Computed values

Within r²SCAN, CuFeCr₄Se₈ (space group F4̄3m) is found to have a distance to the convex hull of 0.0 meV/atom, an atomisation energy per atom of 3.78 eV atom⁻¹ and a density ρ of 5.59 g/cm³.
BaAg₂GeSe₂S₂ (space group C2) was studied in r2SCAN+rVV10, where its c-axis electron effective mass equals 0.32 m_0, its effective electron mass in the b direction equals 0.41 m_0 and its electron effective mass perpendicular to the bc plane equals 0.41 m_0.
a Sb(0001) coating on MgF₂(110) (rutile type) was studied in r2SCAN+rVV10 with HSE06 band edges, where its Schottky barrier Φn equals 2.83 eV.
The (010) surface of K2Mn(SO4)2·2H2O (space group P-1) (ending in H over O, from the bulk band edges) was studied in r2SCAN+U, where its conduction band minimum below the vacuum level equals 1.15 eV.
Within HSE, Sr3Ir2O7 (space group P2/c) is found to have a theoretical energy gap of 1.31 eV. When Sr3Ir2O7 (Ruddlesden-Popper n=2, Ccce) is measured, the band gap is 0.1 eV (single crystal, 10 K, reflectance and ellipsometry).
Within r2SCAN with HSE06 band edges, a Tb-on-Rb antisite in Rb₂TbYO₄ (space group P3̄m1) is found to have a zero-phonon line for hole capture in charge state +1 of 4.32 eV, a Franck-Condon shift dFC for capture of a hole by a center of charge +1 of 1.29 eV, an average phonon energy for hole capture in charge state +1 of 39 meV, a lower-bound estimate of the Huang–Rhys parameter S for hole trapping in charge state +1 of 33.3, a classical NMP hole-capture barrier (initial charge state +1) of 1.77 eV and an emission peak energy for radiative hole capture in charge state +1 of 3.03 eV.
Within r²SCAN, VN (space group I41md) is found to have a distance to the convex hull of 26 meV/atom, an atomisation energy per atom of 6.06 eV atom⁻¹ and a density ρ of 6.36 g/cm³. When VN (Fm-3m) is measured, the density is 6.1 g/cm³ (given as specific gravity). When VN (NaCl type, Fm-3m) is measured, the cohesive energy is 6.34 eV per atom.
MgCd₃SeSTe₂ (space group Pm) was studied in PET-MAD-S 1.6 (machine-learned potential), where its polycrystalline shear modulus in the Voigt-Reuss-Hill approximation equals 14.47 GPa, its polycrystalline Young's modulus (Hill) equals 39.11 GPa, its frequency of the highest optical mode at Γ in the computed cell equals 303.4 cm-1, its alloy formation enthalpy from the Amm2 parent compounds MgCd₃Se₂Te₂ and MgCd₃S₂Te₂ equals 1.930 meV/atom, its νH equals 0.352 and its vL (polycrystal) equals 3.568 km s⁻¹.
Within r2SCAN with HSE06 band edges, As on S's site in CuGeAsS (space group R3m) is found to have a charge-state transition level (−/0) referenced to the VBM of 0.13 eV and a charge-state transition level (−/0) under the CBM of 0.26 eV.
spinel ZnCr₂O₄ was studied in PBE+U, where its Cr spin moment equals 2.46 μ_B.
Within r2SCAN+U+rVV10, PbMnO₃ (space group P2/c) is found to have a principal component of the electric field gradient at the lead site of -40.0 ×10²¹ V/m² and an asymmetry parameter η of the Pb EFG tensor of 0.34.
BaPd₄BiP₂ (space group P4/mmm) was studied in r²SCAN, where its number of electrons in occupied 6p states per Bi atom equals 3.1, its bismuth 6p band centre (filled states only, Fermi level at zero) equals -3.65 eV, its number of electrons in occupied 3p states per P atom equals 3.9 and its phosphorus 3p band centre (filled states only, Fermi level at zero) equals -3.67 eV.
Ba₂Cu₂ZrS₅ (space group C2/m) was studied in r²SCAN, where its barycentre of the filled part of the S 3p band referenced to the valence band edge Ev equals -3.38 eV.
MgHg2S3 (space group Imm2) was studied in GGA-PBEsol, where its ΔHf equals -0.60 eV atom⁻¹.
Within r2SCAN+rVV10, amorphous As45S55 (remark: a learned potential made the glass; this method failed its lab check; its conductivities tend to be low) is found to have a diffuson thermal conductivity (Allen-Feldman) at 300 K of 0.182 W/(m K) and a thermal diffusivity (300 K) of 0.128 mm²/s.
Within r2SCAN with HSE06's shift, La₁₈.₆Hf₈.₉Lu₄.₈Zr₄.₈O₆₂.₈ glass (remark: a learned potential made the glass) is found to have a theoretical Tauc gap of 5.25 eV and a n(633 nm) of 2.063.